DFT results

[r2SCAN+rVV10] mercury(I) tellurite (Hg2TeO3) [Pma2]: electron occupation of the 2p subshell per oxygen atom = 5.0, normalized first moment of the occupied O 2p projected density of states about the VBM = -2.86 eV
[HSE06 hybrid DFT] MgMnCr2Se6 [R3]: calculated E_g (one spin channel) = 2.22 eV
[r2SCAN+rVV10 with HSE06 band edges] SnO on MoSeTe (remark: this method failed a lab check: barrier for holes): VBO (MoSeTe relative to SnO) = 1.11 eV
[r2SCAN meta-GGA] Y4Rh3Ir [P4/mmm]: density of states at the Fermi level with spin-orbit coupling = 0.35 per eV per atom, E_coh with spin-orbit coupling = 5.68 eV atom⁻¹
[PBE0] monoclinic hafnium oxide, N_O–Si_Hf: complex binding energy (N_O²⁺ + Si_Hf⁰ ⇌ (N_O–Si_Hf)²⁺, > 0 is attractive) = 1.88 eV, complex binding energy (N_O⁻ + Si_Hf⁰ ⇌ (N_O–Si_Hf)⁻, > 0 is attractive) = 0.51 eV
[HSE06@PBE] ordered Mg0.5Zn0.5O [Cm], -1.6% biaxial strain in the (001) plane: calculated lowest direct band-gap energy E_dir = 3.670 eV; vs lab value: Mg0.5Zn0.5O (alloy, P63mc): band gap = 4.5 eV (film)
[r2SCAN meta-GGA] magnesium aluminate (MgAl2O4) [P3m1]: avg. Bader charge (Mg) = 1.75 e, avg. Bader charge (Al) = 2.58 e, avg. Bader charge (O) = -1.73 e
[HSE06+D3(BJ)] In4Se3S [R3m], +1% uniaxial strain along [11-20], other dimensions held: lowest optical phonon frequency at Γ (imaginary shown as negative) = 22.35 1/cm
[r2SCAN+rVV10] amorphous Ge18As5Te40S37 (remark: a learned potential made the glass; the alloy has partly unmixed): c_v (harmonic, 500 K) = 0.304 J/(g K), c_v (harmonic, 600 K) = 0.307 J/(g K)
[r2SCAN meta-GGA] SrLiBi [P-6m2]: bulk elastic modulus = 30 GPa
[PET-OMat-S (machine-learned potential)] La2CuZnN [P4/mmm]: elastic tensor component C44 = 38.11 GPa, frequency of the highest optical mode at Γ in the computed cell = 586.4 1/cm, isotropic Poisson ratio (VRH) = 0.291, aggregate compressional wave velocity V_P = 4.315 km/s, transverse elastic wave velocity in the polycrystal = 2.345 km/s, Θ_D (elastic) = 282.6 K
[r2SCAN+rVV10] LaCoSi [P4/nmm]: percent expansion of the a axis for 1% volume expansion = 0.10, percent change in lattice parameter c per 1% change in volume = 0.81
[r2SCAN meta-GGA] ordered ScPtIn1.5Al0.5 [Cm]: plasma frequency = 3.67 eV, r.m.s. Fermi speed = 5.14 ×10⁵ m/s, λ × ρ_0 = 20.5 ×10⁻¹⁶ Ω m², plasma frequency along the direction where it is lowest = 2.88 eV, largest intraband plasma frequency = 4.47 eV, best-axis ρλ = 14.2 ×10⁻¹⁶ Ω m²
[r2SCAN meta-GGA] MgAu3In [P21/m]: Fermi-level density of states = 0.30 per eV per atom
[r2SCAN meta-GGA] Sr3Al2WO9 [P-3m1]: valence-band separation E_v1 − E_v2 = 0.06 eV
[r2SCAN meta-GGA] Rh5ZnB2 [Immm]: ε_2^inter(3 eV) = 12, ε_2^inter(5 eV) = 7.1
[PET-OMat-S (machine-learned potential)] ordered BaPdSi1.5Ge1.5 [C2]: bulk elastic modulus = 69 GPa
[r2SCAN meta-GGA] Al6C3N2 [R-3m]: shear elastic modulus = 120 GPa, tensile modulus = 295 GPa, negative ratio of transverse to axial strain = 0.22, density = 3.04 g cm⁻³, inverse volume compressibility = 178 GPa, universal anisotropy index (5G_V/G_R + K_V/K_R − 6) = 0.21; vs lab value: density = 3.076 g/cm³ (X-ray density, X-ray diffraction)
[the study of adsorption in HSE06 (starting from r2SCAN's structures)] AgBi2CuCl8 [P2/c], (010)-oriented surface, slab: large: E_ads of CO (HSE06) = -0.26 eV
[DFT (PBEsol)] Y2Pt10Zn3Ga [Amm2]: calculated energy gap = 0.0 eV
[Boltzmann equation in the hybrid HSE06, with S's mass set to 127.6] AgZnGaS3 [Cm], temperature: 300, grain: 20, mass of: S, mass: 127.6: HSE06 mean phonon thermal conductivity κ_ph from the Boltzmann transport equation for 20 nm grains at 300 K with the mass of one atomic species altered = 1.07 W/(m·K)
[DFT-LDA] ordered RbAgSe0.5Te0.5 [P-6m2], -1% biaxial strain in the (10-10) plane: lowest optical phonon frequency at Γ (imaginary shown as negative) = 42.44 1/cm
[r2SCAN meta-GGA] ErCuPb [P63mc]: average QTAIM atomic volume of Er = 17.0 Å³, average QTAIM atomic volume of Cu = 18.0 Å³, average QTAIM atomic volume of Pb = 30.3 Å³
[HSE06+D3] ordered Ga0.875Al0.125Te0.125Se0.875 [P3m1], at 4 GPa: (V − V_0)/V_0 = -10.82 %
[r2SCAN+rVV10] barium hexathiohypodiphosphate (Ba2P2S6) [P21/c]: bulk elastic modulus = 29 GPa
[r2SCAN+U shifted to the HSE06 gap] AgCoPO4 [P-1]: long-wavelength index of refraction = 1.84, ion-clamped dielectric constant = 3.39, n(589 nm) = 1.87, long-wavelength birefringence = 0.027, birefringence Δn at 589 nm = 0.030, reciprocal dispersive power = 42
[r2SCAN and r2SCAN+rVV10] ordered Cd0.2Zn0.8Te0.8S0.2 [Imm2] (remark: signs depend on the cell's orientation): clamped-ion electro-optic coefficient r13 = 3.28 pm/V, clamped-ion electro-optic coefficient r51 = 3.28 pm/V, clamped-ion electro-optic coefficient r42 = -3.04 pm/V, clamped-ion electro-optic coefficient r23 = -3.10 pm/V, clamped-ion electro-optic coefficient r33 = 0.00 pm/V
[r2SCAN meta-GGA] La6RhGe2S14 [P1]: shear elastic modulus = 32.5 GPa, tensile modulus = 83.2 GPa, negative ratio of transverse to axial strain = 0.28, density = 4.69 g cm⁻³, inverse volume compressibility = 62.7 GPa, universal anisotropy index (5G_V/G_R + K_V/K_R − 6) = 0.10
[r2SCAN meta-GGA] U2ZrS5 [Pnma]: density = 7.13 g cm⁻³
[HSE06+SOC] interface of Ga0.5Al0.5N with AlN, strained to Ga0.5Al0.5N (0001) (remark: this method failed a lab check: barrier for holes): VBO (Ga0.5Al0.5N relative to AlN) = 0.263 eV
[r2SCAN meta-GGA] CsKZnSn [P21/m]: m_e* (DOS) = 1.6 m₀, effective DOS N_c (T = 300 K) = 5e+19 per cm³, CB1–CB2 separation = 0.86 eV, effective mass of holes = 0.86 m₀, valence-band density-of-states effective mass = 0.88 m₀, hole effective density of states (Nv) at 300 K = 2.1e+19 per cm³
[r2SCAN meta-GGA] Zr2Co2Pd [P4/mbm]: reflectance at 450 nm = 53 %, reflectance at 550 nm = 57 %, reflectance at 633 nm = 59 %, reflectance at 650 nm = 58 %